First-principles data

[PET-OMat-S (machine-learned potential)] Ba2Mg2As2O (space group P6_3/mmc): lowest zone-center optical phonon frequency (negative if imaginary) = 42.48 cm⁻¹, lattice thermal conductivity at 300 K, averaged over x, y and z = 2.978 W/(m·K), lattice thermal conductivity perpendicular to the c axis at 300 K = 3.302 W/(m·K), c-axis κ_lat at 300 K = 2.332 W/(m·K), average lattice thermal conductivity of the isotopically pure crystal at 300 K = 3.001 W/(m·K)
[HSE06 hybrid DFT] Sr2Ir2AlSi (space group P4mm), -1.5% biaxial strain in the (001) plane: lowest zone-center optical phonon frequency (negative if imaginary) = 101.8 cm⁻¹
[PET-MAD-S 1.6 (machine-learned potential)] NbAu3 (space group P4/mmm): lowest zone-center optical phonon frequency (negative if imaginary) = 50.25 cm⁻¹
[DFT (PBEsol)] Cu2GeS2Se (space group Imm2): lowest zone-center optical phonon frequency (negative if imaginary) = 67.54 cm⁻¹, lattice thermal conductivity at 300 K, averaged over x, y and z = 7.009 W/(m·K), average lattice thermal conductivity of the isotopically pure crystal at 300 K = 7.098 W/(m·K)
[DFT (PBEsol)] Zn2SnTe2Se2 (space group P2), under an applied pressure of 6 GPa: lowest zone-center optical phonon frequency (negative if imaginary) = 40.48 cm⁻¹
[PET-OMat-S (machine-learned potential)] Zr2Co2Cu (space group Immm): lowest zone-center optical phonon frequency (negative if imaginary) = 128.3 cm⁻¹
[HSE06 hybrid DFT] Li2HgSiSe2Te2 (space group Fmm2), +2.4% shear strain between [010] and [100]: lowest zone-center optical phonon frequency (negative if imaginary) = 25.64 cm⁻¹
[DFT (PBEsol)] Cu2PbTe3 (space group Imm2), constrained to the Cu2SnTe3 lattice: lowest zone-center optical phonon frequency (negative if imaginary) = 29.66 cm⁻¹
[rVV10] PtCl2Br2 (space group P2/m): lowest zone-center optical phonon frequency (negative if imaginary) = 53.57 cm⁻¹
[optPBE-vdW] ordered Hf0.5Zr0.5N (space group P6_3/mmc): lowest zone-center optical phonon frequency (negative if imaginary) = 78.62 cm⁻¹
[DFT (PBEsol)] AgGaSe2 (space group P-4m2): lowest zone-center optical phonon frequency (negative if imaginary) = 37.96 cm⁻¹, lattice thermal conductivity at 300 K, averaged over x, y and z = 1.740 W/(m·K), lattice thermal conductivity perpendicular to the c axis at 300 K = 1.918 W/(m·K), c-axis κ_lat at 300 K = 1.385 W/(m·K), average lattice thermal conductivity of the isotopically pure crystal at 300 K = 1.748 W/(m·K); vs observed: AgGaSe2 (I-42d): thermal conductivity = 1.1 W/(m K) (single crystal, in the basal plane), thermal conductivity = 1 W/(m K) (single crystal, along c); AgGaSe2 (I-42d): thermal conductivity = 1.1 W/(m K) (295 K, earlier value)
[DFT (PBEsol)] In4GaP2Sb3 (space group R3m), ε_biax = -2% in the (0001) plane: lowest zone-center optical phonon frequency (negative if imaginary) = 25.28 cm⁻¹